Computed values

zinc-blende ZnS (F-43m) was studied in a hybrid's calculation of manganese's light (HSE06 ΔSCF on r2SCAN+U's structure, scaled to measurement), where its Mn²⁺ emission energy equals 2.13 eV.

Ba$_{2}$O$_{6}$SrTe (C2/m) was studied in a hybrid's calculation of manganese's light (HSE06 ΔSCF on r2SCAN+U's structure, scaled to measurement), where its Mn²⁺ emission energy equals 2.393 eV.